DFT results

| formula | space group | functional | result | measured |
|---|---|---|---|---|
| brownmillerite-type Ca2Fe2O5 | - | rVV10 | lattice parameter along the a axis 5.496 Å; b 14.824 Å; length of lattice vector c 5.570 Å | a = 5.425, b = 14.784, c = 5.593 Å (300 K, diffraction, on the paper's own axes) |
| Dy2O3 | Ia-3 | AM05 | lattice parameter along the a axis 10.554 Å | a = 10.667 Å (cubic C-type (bixbyite)) |
| cervantite (SbO2) | - | PBE | lattice parameter along the a axis 5.566 Å; b 4.911 Å; length of lattice vector c 11.969 Å | a = 5.444, b = 4.809, c = 11.769 Å (cervantite (orthorhombic), 300 K, powder XRD full-profile refinement, on the paper's own axes) |
| CoCu2In3 | C2/m | r2SCAN | lattice parameter along the a axis 7.724 Å; b 4.460 Å; length of lattice vector c 5.529 Å; ρ 9.250 g/cm³; average nearest-neighbor distance ⟨d_NN⟩ 2.698 Å; average bond length from Co to its 8 closest atoms 2.739 Å | - |